Simulation summary

Compound, Space group, Case, Method, Remark, Result, lab value
TaCoSn, F-43m, on the lattice of VCoSn, GGA-PBEsol, -, lowest optical phonon at the zone centre (negative if imaginary) 214.0 cm⁻¹, -
monoclinic rubidium silver plutonium chloride (Rb₃Ag₂PuCl₉), "C2/m, No. 12", -, r2SCAN+rVV10, -, distance to the next valence band of its spin 0.00 eV, -
Ag2Au3Ga2, C2/m, -, r²SCAN, -, nearest neighbours (Au–Ga) 2.63 Å; nearest neighbours (Ag–Ga) 2.81 Å, -
ScSi/3C-SiC (001) contact, -, -, r²SCAN, -, interface energy 2.24 J/m², -
CaYPd5P2, P4/mmm, -, r²SCAN, -, "electrons per atom (filled shells, Y 4d) 2.0; band centre from the Fermi level (filled shells, Y 4d) -3.58 eV; electrons per atom (filled shells, Pd 4d) 9.4; band centre from the Fermi level (filled shells, Pd 4d) -3.47 eV; electrons per atom (filled shells, P 3p) 3.6; band centre from the Fermi level (filled shells, P 3p) -5.17 eV", -
quadruple perovskite DyCu₃Fe₄O₁₂, -, at 300 K, r2SCAN+U, -, isotopically pure lattice thermal conductivity 3.1 W/(m K); isochoric heat capacity 3.18 MJ/(m³ K); heat capacity weighted anharmonic linewidth percent of frequency 3.2; cubic forces at classical thermal displacements percent of harmonic 14, -
monoclinic C₂H₈CuMoN₂O₄, "P2₁/c, No. 14", -, r2SCAN+rVV10, -, nearest neighbours (N–H) 1.02 Å; nearest neighbours (H–C) 1.09 Å; nearest neighbours (Mo–O) 1.75 Å; nearest neighbours (Cu–O) 1.94 Å, -
Mn2Zr2CSn2, I4/mmm, -, GGA-PBEsol, doubtful: the cell is unstable against strain in DFT, elastic constant C11 -26.33 GPa; elastic constant C12 -43.41 GPa; elastic constant C13 -16.07 GPa; elastic constant C33 274.7 GPa; elastic constant C44 35.70 GPa, -
tetragonal manganese cobalt germanide (MnCoGe), "P4/nmm, No. 129", -, r²SCAN, -, largest atomic moment 3.77 μB; magnetisation 0.00 T; size of the spin polarisation at Fermi level 0.00 %; lead of parallel spins over the best other order -45 meV per magnetic atom, "MnCoGe (hexagonal Ni2In-type, P63/mmc): ordered moment = 2.4 μB (for Mn, NMR); MnCoGe (orthorhombic TiNiSi-type, Pnma): saturation moment per atom = 1.287 μB (literature measurement)"
Cs3BaPb2Po(CO3)2F3, P3m1, -, PBE0, -, volume 22.5 Å³/atom, -
CaLaON, P4/mmm, -, r²SCAN, -, quadrupole coupling size (La) 48.2 MHz; highest NQR line (La) 10.3 MHz; field gradient Vzz (O) -3.26 ×10²¹ V/m²; field gradient's asymmetry (O) 0.00; quadrupole coupling size (O) 2.02 MHz; highest NQR line (O) 0.605 MHz, -
Fm-3m TaN(100) on P-43m Cu3VSe4(110), -, -, r2SCAN+rVV10, this method failed a lab check: work of separation, work of separation 0.983 J/m², -
tetragonal Ti₂Rh₉Pd intermetallic, "P4/mmm, No. 123", -, r²SCAN, -, width of hyperbolic range 0.00 eV; mean interband ε2 from 800 to 2500 nm 82, -
trigonal Sr₂Zn₂O₂SeS, "P3m1, No. 156", nitrogen at the selenium position, r2SCAN with HSE06 band edges, further charges may be stable, transition level above valence band (0/-1) 0.97 eV; transition level below conduction band (0/-1) 2.13 eV, -
Li4Yb3Ge2N6, C2/m, -, r²SCAN, -, states at the Fermi level 0.097 per eV per atom, -
orthorhombic lanthanum aluminum sulfide (La₃AlS₆), "Cmc2₁, No. 36", -, HSE, -, electronic permittivity 5.28; refractive index 2.30; birefringence 0.044; reflectance below the gap 0.155; electronic polarisability 36.3 Å³ per formula unit, -
SrNiTeO6, P312, -, r²SCAN, signs depend on the cell's orientation, second-harmonic coefficient (d22) 13.7 pm/V, -
P21/m In6S7(100) on P-4m2 AlInP2(100) [zincblende (110)], -, -, r2SCAN+rVV10, -, work of separation 1.09 J/m²; shortest distance across 2.26 Å; interface dipole 0.389 eV, -
CsGe2VBr8, P-3, -, HSE, -, sizes of the largest moments within atomic spheres (V) 1.83 μB, -
orthorhombic vanadium boride (V₃B₄), "Immm, No. 71", -, r²SCAN, -, plasma energy 5.0 eV; root mean square Fermi speed 0.46 ×10⁶ m/s; coupling weighted logarithmic mean phonon energy 43 meV; coupling weighted root mean square phonon energy 51 meV; lambda times mean square phonon energy 720 meV²; phonon energy below which half of lambda lies 38 meV, -
hexagonal Mg₆Cd₂Ga intermetallic, "P6̄2m, No. 189", -, r²SCAN, -, plasma frequency 5.44 eV; rms Fermi velocity 8.14 ×10⁵ m/s; resistivity times mean free path 14.5 ×10⁻¹⁶ Ω m²; lowest plasma frequency 5.01 eV; highest plasma frequency 6.21 eV; resistivity times mean free path along best axis 12.4 ×10⁻¹⁶ Ω m², -
tetragonal Ti₃NbCo₄ intermetallic, "P4/mmm, No. 123", -, PBEsol+DMFT, -, largest lasting moment of a d shell in the paramagnet 0.323 μB; largest instantaneous moment of a d shell 1.753 μB; mass enhancement of the quasiparticles 1.464, -
HfAu4Si, Cmmm, -, GGA-PBEsol, -, volume 17.4 Å³/atom, -
trigonal vanadium tantalum niobium nitride (VTaNbN₃), "P3m1, No. 156", -, GGA-PBEsol, -, lattice constant a 3.035 Å; lattice constant c 7.414 Å; density 10.30 g/cm³; mean distance to the nearest neighbour 2.126 Å, -
Cmcm TiSi2(021) on P-3m1 HfS2(0001), -, -, r2SCAN+rVV10 with HSE06 band edges, this method failed a lab check: a barrier's change between two metals on one substrate, electron barrier 0.27 eV; hole barrier 1.57 eV, -
C7H6CuN5, P21, -, r2SCAN+rVV10, -, shear modulus 5.9 GPa; Young's modulus 16.3 GPa; Poisson ratio 0.38; density 1.93 g/cm³; hydrostatic bulk modulus 16.8 GPa; universal anisotropy index 13, -
orthorhombic rubidium yttrium lutetium fluoride (RbYLuF₇), "Amm2, No. 38", -, PET-MAD-S 1.6+D3(BJ) (machine-learned potential), -, formation energy -4.21 eV/atom, -
hexagonal scandium platinum germanide (ScPt₂Ge), "P6₃/mmc, No. 194", -, r²SCAN, -, formation energy -1.02 eV/atom, -
rhombohedral MgCd₃S₂Se₂, "R3̄m, No. 166", -, PET-OMAD-S (machine-learned potential), -, shear modulus (Hill average) 35.04 GPa; Young's modulus (Hill average) 90.58 GPa; elastic constant C11 116.7 GPa; elastic constant C12 48.17 GPa; elastic constant C13 52.27 GPa; elastic constant C33 116.9 GPa, -
cubic ZrNiIrIn intermetallic, "F4̄3m, No. 216", -, r²SCAN, -, shear modulus 56.2 GPa; Young's modulus 153 GPa; Poisson ratio 0.36; density 11.5 g/cm³; hydrostatic bulk modulus 179 GPa; universal anisotropy index 2.2, -
MnPd15Sb4, P4/mmm, -, r²SCAN, -, mean Bader basin volume (Mn) 11.3 Å³; mean Bader basin volume (Pd) 16.0 Å³; mean Bader basin volume (Sb) 17.1 Å³, -
tetragonal tristrontium silicate, "P4/ncc, No. 130", free carriers (electrons), HSE06 with spin–orbit coupling, -, Seebeck coefficient at 900 K (doping 1e+18 per cm³) -525 μV/K; Seebeck coefficient at 900 K (doping 1e+19 per cm³) -329 μV/K; Seebeck coefficient at 900 K (doping 1e+20 per cm³) -151 μV/K, -